{"formula": "Bi2Ti4O11", "sg": "C2/c, no. 15", "xc": "HSE", "computed bandgap [eV]": 3.60, "experimental value": "optical gap 3.24 eV (monoclinic, powder, UV-Vis diffuse reflectance)"}
{"formula": "FeSe", "sg": "I-4m2, no. 119", "xc": "r2SCAN+rVV10", "remark": "the magnetic order is undecided", "largest site-resolved magnetic moment [μ_B]": 3.21, "spontaneous magnetization [T]": 0.00}
{"formula": "Ti2MoB2", "sg": "P4/mbm, no. 127", "xc": "GGA-PBEsol", "min. optical phonon freq. at Γ (imag. as negative) [cm^-1]": 187.8, "phonon-limited basal-plane resistivity at room temperature [μΩ cm]": 20.05, "c-axis ρ_e-ph at room temperature [μΩ cm]": 7.425, "electron-phonon coupling constant λ": 0.350, "electron mean free path at room temperature [nm]": 8.256}
{"formula": "Cu2InAlSe4", "sg": "I-4, no. 82", "xc": "r²SCAN", "remark": "signs depend on the cell's orientation", "piezoelectric charge coefficient d14 [pC/N]": -2.8, "piezoelectric charge coefficient d15 [pC/N]": 0.5, "piezoelectric charge coefficient d31 [pC/N]": -0.2, "piezoelectric charge coefficient d36 [pC/N]": -3.6}
{"formula": "NH4MgPO4·6H2O", "sg": "Pmn21, no. 31", "case": "lithium incorporated on the magnesium sublattice", "xc": "r2SCAN+rVV10 with HSE06 band edges", "remark": "further charges may be stable", "acceptor level (0/-1) above E_v [eV]": 2.29, "acceptor level (0/-1) below E_c [eV]": 4.43}
{"formula": "CuAu7Ga2Sb2", "sg": "I4/mmm, no. 139", "xc": "r²SCAN", "magnitude of the Ga quadrupole coupling constant [MHz]": 47.1, "max. NQR freq. (Ga) [MHz]": 23.6, "EFG V_zz (Sb) [×10²¹ V/m²]": -5.47, "asymmetry parameter η of the Sb EFG tensor": 0.02, "magnitude of the Sb quadrupole coupling constant [MHz]": 71.8, "max. NQR freq. (Sb) [MHz]": 21.5}
{"formula": "Li2NiSi3", "sg": "P63/mmc, no. 194", "xc": "r²SCAN", "⟨q_Bader⟩(Li) [e]": 0.87, "⟨q_Bader⟩(Ni) [e]": -0.69, "⟨q_Bader⟩(Si) [e]": -0.35}
{"formula": "C6H13N3O11P2Zn2", "sg": "P-1, no. 2", "xc": "r2SCAN + spin-orbit coupling", "SOC-induced valence-band spin splitting [meV]": 0.00, "spin-splitting coefficient α_VB [eV Å]": 0.00, "conduction-band spin splitting [meV]": 0.00, "conduction-band spin-splitting coefficient α [eV Å]": 0.00}
{"formula": "BaTiO3", "sg": "C2221, no. 20", "xc": "HSE", "computed bandgap [eV]": 3.69, "experimental value": "BaTiO3 (P4mm): band gap 3.2 eV"}
{"formula": "RuGe4", "sg": "I4/mcm, no. 140", "xc": "r²SCAN", "ΔH_f [eV atom⁻¹]": 0.06}
{"formula": "F-43m GaAs(100) on F-43m GaP(100), fit 2", "xc": "HSE", "valence band offset (film relative to the substrate) [eV]": 0.51}
{"formula": "Tm2MgGe2 (211)", "sg": "P4/mbm, no. 127", "xc": "r²SCAN", "surface energy σ [J/m2]": 1.31}
{"formula": "Ga7Te10", "sg": "R32", "xc": "r2SCAN+rVV10", "energy above the convex hull [meV/atom]": 0.0, "atomization energy per atom [eV atom⁻¹]": 3.11, "calculated density [g cm⁻³]": 5.48, "formation enthalpy with spin-orbit coupling [eV atom⁻¹]": -0.380, "experimental value": "formation enthalpy -958 kJ/mol (relying on a tabulated enthalpy of Ga₂Te₃, at 298 K, by the electromotive force method)"}
{"formula": "Y5Ru2O12", "sg": "C2/m, no. 12", "case": "ruthenium–yttrium anti-site defect pair, charge: 0", "xc": "r²SCAN", "energy cost of swapping two nearby atoms [eV]": 3.02}
{"formula": "Pr3Mn4Sn4", "sg": "Immm", "xc": "r²SCAN", "G [GPa]": 45.5, "Young modulus [GPa]": 112, "lateral contraction ratio ν": 0.23, "calculated density [g cm⁻³]": 6.99, "bulk modulus B [GPa]": 68.6, "universal elastic anisotropy index": 0.29}
{"formula": "monoclinic Cu2SiS3", "sg": "Cc", "xc": "r²SCAN", "nonpolar reference energy per atom above the polar state [meV/atom]": 96.1}
{"formula": "Mg4In2Ga5", "sg": "P2/m, no. 10", "xc": "r²SCAN", "DOS at E_F [per eV per atom]": 0.36}
{"formula": "β-MgAgSb", "xc": "r²SCAN", "single-crystal elastic constant C11 [GPa]": 101, "single-crystal elastic constant C12 [GPa]": 25.6, "single-crystal elastic constant C13 [GPa]": 54.6, "single-crystal elastic constant C33 [GPa]": 86.4, "single-crystal elastic constant C44 [GPa]": 24.5, "single-crystal elastic constant C66 [GPa]": 6.1}
{"formula": "C18H4F4N4S4", "sg": "P-1, no. 2", "xc": "r2SCAN+rVV10", "hole eff. mass (24° from [1−10]) [m0]": 0.93, "m_h* along [110] [m0]": 2.6}
{"formula": "rock-salt CsH", "xc": "r2SCAN and r2SCAN+rVV10", "static k value": 8.1}
{"formula": "AgGa(SO4)2", "sg": "C2/m, no. 12", "case": "holes", "xc": "r2SCAN + spin-orbit coupling", "remark": "The holes are so heavy that they may hop rather than move in bands, which the calculation assumes", "Seebeck coefficient α for a doping density of 1e+18/cm³ at 900 K [μV/K]": 828, "Seebeck coefficient α for a doping density of 1e+19/cm³ at 900 K [μV/K]": 630, "Seebeck coefficient α for a doping density of 1e+20/cm³ at 900 K [μV/K]": 431, "Seebeck coefficient α for a doping density of 1e+21/cm³ at 900 K [μV/K]": 230}
{"formula": "In4AsTe3", "sg": "I4/mmm, no. 139", "xc": "r2SCAN+rVV10", "calculated density [g cm⁻³]": 6.85, "energy relative to competing phases [meV/atom]": 92, "atomization energy per atom [eV atom⁻¹]": 2.97, "total DOS at the Fermi energy [per eV per atom]": 0.32}
{"formula": "Ti4VH10", "sg": "I4/m, no. 87", "xc": "r²SCAN", "interband part of Im ε(ω) at a photon energy of 0.5 eV": 55, "interband part of Im ε(ω) at a photon energy of 0.75 eV": 41, "interband part of Im ε(ω) at a photon energy of 1 eV": 30, "interband part of Im ε(ω) at a photon energy of 1.25 eV": 28, "interband part of Im ε(ω) at a photon energy of 1.5 eV": 23, "interband part of Im ε(ω) at a photon energy of 2 eV": 17}
{"formula": "IrSb3S6", "sg": "P21/m, no. 11", "case": "at 600 kelvin", "xc": "r2SCAN+rVV10", "lattice thermal conductivity κ_L [W m⁻¹ K⁻¹]": 1.2, "lattice thermal conductivity κ_pure of isotopically pure material [W m⁻¹ K⁻¹]": 1.2, "lattice thermal conductivity at a grain size of 100 nm [W m⁻¹ K⁻¹]": 1.1, "thermal diffusivity due to phonons [mm²/s]": 0.67, "volumetric heat capacity at constant volume [MJ/(m³ K)]": 1.79, "heat-capacity-weighted anharmonic linewidth (% of frequency)": 6.4}
{"formula": "Rb2Pd3S4", "sg": "Fmmm, no. 69", "xc": "r²SCAN", "electron DOS effective mass [m0]": 2.3, "effective density of states at the conduction band edge at room temperature [cm^-3]": 8.6e+19, "energy offset of the second conduction band from the first [eV]": 0.29, "effective mass of a hole (m*_h) [m0]": 2.9, "m_h* (DOS) [m0]": 2.6, "effective density of states in the valence band at room temperature [cm^-3]": 1e+20}
{"formula": "K3LiZr3S8", "sg": "R-3m, no. 166", "xc": "r²SCAN", "energy above the convex hull [meV/atom]": 28, "atomization energy per atom [eV atom⁻¹]": 4.72, "calculated density [g cm⁻³]": 2.98}
{"formula": "Pd8Sb3", "sg": "R-3c, no. 167", "xc": "r²SCAN", "calculated density [g cm⁻³]": 10.98, "energy relative to competing phases [meV/atom]": -7, "atomization energy per atom [eV atom⁻¹]": 4.13, "total DOS at the Fermi energy [per eV per atom]": 0.35}
{"formula": "Sr2ZnIn3", "sg": "Cm, no. 8", "xc": "r²SCAN", "EFG V_zz (Zn) [×10²¹ V/m²]": 2.33, "asymmetry parameter η of the Zn EFG tensor": 0.16, "magnitude of the Zn quadrupole coupling constant [MHz]": 6.86, "max. NQR freq. (Zn) [MHz]": 2.05}
{"formula": "Rb4H4TeSSe2", "sg": "Cm, no. 8", "xc": "HSE", "volume per atom [Å^3/atom]": 31.0}
{"formula": "Sc2Zr2FeRuCo2", "sg": "I4mm", "xc": "r2SCAN+rVV10", "electronic DOS in a window of about ±0.2 eV centered on the Fermi energy [states/eV per atom]": 0.369}
{"formula": "Pb5SnSe6", "sg": "Amm2, no. 38", "case": "atomically thin sheet, 2-layer", "xc": "r2SCAN+rVV10", "remark": "doubtful", "surface EA [eV]": 3.03}
{"formula": "In2Ga2BAs5", "sg": "I-4m2, no. 119", "case": "carbon incorporated on the boron sublattice, site fraction 1/5", "xc": "HSE", "remark": "doubtful", "substitutional energy [eV]": 3.35}